| Formula | Symmetry | Case | Theory | Remark | Result | lab value |
|---|---|---|---|---|---|---|
| HfTaC | Pnma | - | r2SCAN, harmonic, at constant volume | - | r2SCAN harmonic phonon heat capacity at 298 K 60.6 J/(mol K) | - |
| BaMgCu | I4/mmm | - | r2SCAN meta-GGA | - | ΔE_hull 84 meV per atom; cohesive energy of the solid 2.55 eV per atom; D(E_F) 0.81 per eV per atom; unrenormalised electronic heat capacity coefficient 5.70 mJ/(mol K²); density 3.98 g/cm^3 | - |
| Zr2TaVGe2 | Immm | - | PBEsol+DMFT | - | Sommerfeld coefficient 8.454 mJ/(mol K²) | - |
| a-Se0.53Ag0.24Sb0.13Si0.1 | - | - | r2SCAN+rVV10 | a learned potential made the glass | phonon entropy at 300 K 5.22 k_B per atom; zero-point energy 25.7 meV per atom | - |
| MgGa2Se2S2 | R-3m | - | r2SCAN+rVV10 | - | S_vib(50 K) 20.3 J/(mol K); S_vib(100 K) 67.2 J/(mol K); S_vib(200 K) 151.9 J/(mol K); S_vib(298 K) 212.1 J/(mol K); S_vib(600 K) 328.3 J/(mol K); S_vib(1000 K) 416.5 J/(mol K) | - |
| WFe5Si4 | P4/mmm | - | r2SCAN meta-GGA | - | ΔE_hull 79 meV per atom; cohesive energy of the solid 5.18 eV per atom; D(E_F) 0.23 per eV per atom; unrenormalised electronic heat capacity coefficient 5.3 mJ/(mol K²); density 8.89 g/cm^3; heat of formation with spin-orbit effects included -0.178 eV per atom | - |
| CoPd2Al3 | P4/mmm | (110) face, 4.1 Å film | PBEsol+DMFT | - | Sommerfeld coefficient 22.278 mJ/(mol K²) | - |
| KTiTe2 | Cm | double counting: fixed, bands: pbesol, kelvin: 600 | PBEsol+DMFT at 600 K with a fixed double counting | - | share of the density of states projected onto magnetic ions at the poorer gap edge in dynamical mean-field theory (0 if there is no gap or a wide band sets it) 0.00 %; electronic heat capacity coefficient by DMFT 30.4 mJ/(mol K²) | - |
| CsCl-type ScIr | - | - | r2SCAN meta-GGA | - | ΔE_hull 0.0 meV per atom; cohesive energy of the solid 6.70 eV per atom; D(E_F) 0.19 per eV per atom; unrenormalised electronic heat capacity coefficient 0.88 mJ/(mol K²); density 11.88 g/cm^3; heat of formation with spin-orbit effects included -1.103 eV per atom | formation enthalpy -180 kJ/mol (by direct synthesis calorimetry) |
| Ru2HfSi | P4/mmm | - | PET-OMAD-S (machine-learned potential) | - | α_V/3 (300 K) 7.376 ×10⁻⁶ K⁻¹; Gruneisen gamma at 300 K 1.961; C_p(300 K) 92.88 J/(mol K); S_298.15 112.72 J/(mol K) | - |
| BaCu4Ga6 | P-6m2 | - | r2SCAN meta-GGA | - | ΔE_hull 83 meV per atom; cohesive energy of the solid 3.36 eV per atom; D(E_F) 0.28 per eV per atom; unrenormalised electronic heat capacity coefficient 7.2 mJ/(mol K²); density 7.29 g/cm^3 | - |
| TiNbCAs | P-6m2 | - | PBEsol+DMFT | - | Sommerfeld coefficient 2.364 mJ/(mol K²) | - |
| GaSe2 | P1 | - | r2SCAN+rVV10 | - | isochoric molar heat capacity at 50 K 27.0 J/(mol K); isochoric molar heat capacity at 100 K 49.8 J/(mol K); isochoric molar heat capacity at 200 K 66.3 J/(mol K); isochoric molar heat capacity at 298 K 70.8 J/(mol K); isochoric molar heat capacity at 600 K 73.8 J/(mol K); isochoric molar heat capacity at 1000 K 74.4 J/(mol K) | - |
| Rh2CdCu3 | Cmmm | - | PBEsol+DMFT | - | Sommerfeld coefficient 21.486 mJ/(mol K²) | - |
| cubic perovskite strontium cobaltite (SrCoO3) | - | - | r2SCAN meta-GGA | - | ΔE_hull 95 meV per atom; cohesive energy of the solid 4.95 eV per atom; D(E_F) 0.52 per eV per atom; unrenormalised electronic heat capacity coefficient 6.10 mJ/(mol K²); density 5.88 g/cm^3 | Sommerfeld coefficient 45.7 mJ/(mol K²) (from the heat capacity, on a polycrystal), density 5.605 g/cm³ (perovskite, from unit-cell volume) |
| YNiGaGe2 | Cmmm | - | r2SCAN meta-GGA | - | ΔE_hull 20 meV per atom; cohesive energy of the solid 4.48 eV per atom; D(E_F) 0.40 per eV per atom; unrenormalised electronic heat capacity coefficient 4.75 mJ/(mol K²); density 6.70 g/cm^3 | - |